{"formula": "Na2AlBS4", "sg": "P2/c", "xc": "a symmetry test for piezoelectricity", "maximum energy harvesting figure of merit e31,f²/ε [GPa]": 0.0, "hydrostatic piezoelectric charge coefficient [pC/N]": 0.0, "highest piezoelectric charge constant in shear [pC/N]": 0.0, "maximum thickness-shear electromechanical coupling coefficient k² [%]": 0.0}
{"formula": "Pt2 V1 W1", "sg": "P4/mmm", "xc": "r²SCAN", "formation energy per atom [eV per atom]": -0.4}
{"formula": "AgAlO2", "sg": "I-42d", "xc": "HSE06", "net magnetization [μB/atom]": 0.0}
{"formula": "PbSb2O6-type calcium metaantimonate", "xc": "diffusion Monte Carlo on cohesion (with LDA's fixed nodes, against r²SCAN+rVV10)", "cohesive energy correction ΔE_coh from diffusion quantum Monte Carlo [eV per atom]": -0.09}
{"formula": "Hf1 S4 Sn1", "sg": "I-4", "xc": "GGA-PBEsol", "formation energy per atom [eV per atom]": -0.7}
{"formula": "Al1 C2 N1 Sc2 W2", "sg": "R-3m", "xc": "r²SCAN", "majority-minus-minority spin polarisation of the current [%]": 0.0, "lowest intraband plasma frequency over all polarization directions [eV]": 0.65, "maximum plasma frequency over all directions [eV]": 1.49, "product of bulk resistivity and electron mean free path [10⁻¹⁶ Ω m²]": 55.9, "resistivity × electron MFP, best axis [10⁻¹⁶ Ω m²]": 42.7, "worst-axis ρλ product [10⁻¹⁶ Ω m²]": 147.3}
{"formula": "Mo1 Ti2", "sg": "P-3m1", "xc": "GGA-PBEsol", "density of electronic states g(E) within roughly 0.2 eV on either side of the Fermi level [states/eV per atom]": 1.266, "mean Fermi velocity ⟨v_F⟩ [10⁵ m/s]": 2.774, "orientationally averaged unscreened plasma frequency [eV]": 4.838, "ab-plane unscreened plasma frequency [eV]": 3.908, "Drude plasma energy ħω_p along the c axis [eV]": 6.297, "directionally averaged resistivity–mean free path product [10⁻¹⁶ Ω m²]": 8.014}
{"formula": "M-yttrium orthoniobate", "xc": "GGA-PBE", "formation energy per atom [eV per atom]": -3.2}
{"formula": "KBiO2", "sg": "R-3m", "case": "at 2.5 GPa", "xc": "r²SCAN", "effective mass of electrons [m_0]": 0.36}
{"formula": "K2PdCl6 (dipotassium hexachloropalladate)", "sg": "I4/m", "xc": "GGA-PBE", "average volume per atom [A^3/atom]": 28, "measured": "K2PdCl6 (Fm-3m): volume = 24.86 Å³/atom (diffraction)"}
{"formula": "CuGaBr2Cl2", "sg": "C2", "xc": "HSE06", "theoretical band gap [eV]": 3.6}
{"formula": "BiNbO4 (bismuth orthoniobate)", "sg": "I-4m2", "xc": "r²SCAN", "theoretical E_g^dir [eV]": 2.26, "measured": "BiNbO4 (P-1): optical gap = 3.36 eV (at an unstated temperature, by diffuse reflectance, on a polycrystal)"}
{"formula": "In2 Li3 Rh1", "sg": "P-62m", "xc": "r²SCAN", "average volume per atom [A^3/atom]": 17}
{"formula": "Be4 Cd1 S3 Se2", "sg": "R3m", "case": "neutral antisite Be on the S sublattice (site 1 of 3), periodic cell with 40 atoms", "xc": "r²SCAN+D3(BJ)-ATM", "remark": "doubtful", "net μ_spin per cell [μ_B]": 2}
{"formula": "A15 Cr3Pt", "case": "treated as non-magnetic", "xc": "r²SCAN", "average volume per atom [A^3/atom]": 12, "measured": "Cr3Pt (Pm-3n): volume = 13.03 Å³/atom (diffraction)"}
{"formula": "Co1 Ge1 Na1", "sg": "P4/nmm", "case": "treated as non-magnetic", "xc": "r²SCAN", "average volume per atom [A^3/atom]": 18}